crystal  space group  system  functional  volume [Å³/atom]  measured
MgZnGa  P6$_{3}$mc  -  DFT-r2SCAN  17.5  -
BaTeO$_{3}$  R3c  -  optB86b-vdW  17.3  BaTeO3 (P21/m): volume = 18.76 Å³/atom (diffraction)
TaSeS  R3m  -  DFT-r2SCAN  21.2  -
CdTe  -  -  DFT-PBEsol  33.9  volume = 34.01 Å³/atom (diffraction)
Al$_{2}$PAs  P3m1  -  DFT-PBE  22.2  -
Hg$_{2}$MgZnSe$_{2}$Te$_{2}$  Pmm2  2 + 2 superlattice  PET-OMAD-S (machine-learned potential)  29.4  -
wurtzite LiI  -  -  PET-OMat-S (machine-learned potential)  33.4  LiI (Fm-3m): volume = 27.00 Å³/atom (diffraction)
rutile SnO$_{2}$  -  at 3 GPa  DFT-PBEsol  12.0  SnO2 (P42/mnm) at ambient pressure: volume = 11.92 Å³/atom (diffraction)